* MnB [Cmcm], +1.6% biaxial strain in the (010) plane: DFT-LDA (remark: doubtful: the pseudopotential, basis or grid may have caused an error) magnetic moment 0.9 Bohr magnetons per atom; vs measured: unstrained MnB (Cmcm): saturation moment per atom = 0.77 μB (10 K, vibrating-sample magnetometry)
* La4N2S3 [C2/m], calculated at 600 K: r²SCAN+rVV10 κ_L 3.1 W/(m·K), monoisotopic lattice thermal conductivity 3.1 W/(m·K), lattice thermal conductivity at a crystallite size of 100 nm 2.3 W/(m·K), phonon thermal diffusivity D_ph 1.9 mm²/s, volumetric heat capacity at constant volume 1.62 MJ/(m³ K), C_v-weighted anharmonic phonon linewidth as % of frequency 3.4
* LiGeBO4 [I-4]: DFT (r2SCAN) highest electromechanical coupling k² in the thickness-shear mode 4.8 %, maximum e_31,f 0.63 C/m², highest figure of merit for piezoelectric energy harvesting 6.6 GPa
* SnTiHf [P4/nmm]: DFT (r2SCAN) magnetic moment 0.0 Bohr magnetons per atom
* Hg3MgTe4 [P-43m]: SCAN ρ 6.93 g/cc, density of states at the Fermi energy 0.00 per eV per atom
* AgLaCaTe3 [P21/m]: r²SCAN and r²SCAN+rVV10 static ε_r 15
* Sc4ZnIn3 [P4/mmm]: DFT (r2SCAN) In 5p PDOS per atom integrated over occupied states 2.5, occupied In 5p band center relative to the Fermi level -2.59 eV
* Ta3C2Si [P63/mmc]: r²SCAN+SOC enthalpy of formation -0.6 eV atom⁻¹